PH8C2N5O3 (P21/c, 76 atoms per cell, 120 K, diffraction) | measured | unit cell volume 720.8 Å³, or 9.48 Å³ per atom
MnGeRh (Ima2, 36 atoms per cell, diffraction) | measured | unit cell volume 529.6 Å³, or 14.71 Å³ per atom